formula, symmetry, case, functional, volume [Å³ per atom], experiment
tetragonal CuCl₂ (copper(II) chloride), I4₁/a, -, r2SCAN+rVV10, 21, CuCl2 (C2/m): volume = 21.92 Å³/atom (diffraction)
Si (silicon), -, at 6 GPa, PET-OMAD-S (machine-learned potential), 19, "Si (Fd-3m) at ambient pressure: volume = 20.02 Å³/atom (298 K, diffraction)"
tetragonal Mn₂ON, P4/mmm, -, r²SCAN, 10, -
orthorhombic BiI₃ (bismuth triiodide), Cmcm, -, optB86b-vdW, 39, BiI3 (R-3): volume = 42.23 Å³/atom (diffraction)
orthorhombic LiRhTiO₄, Pmn2₁, no spin, r²SCAN, 10, -
rhombohedral CaLa₆Zr₆F₄₄, R3, -, PBE0, 20, -
monoclinic TiTeSe, P2₁/m, -, r²SCAN, 27, -
rhombohedral NaFeS₂, R3m, -, r²SCAN, 18, NaFeS2 (I222): volume = 22.84 Å³/atom (diffraction)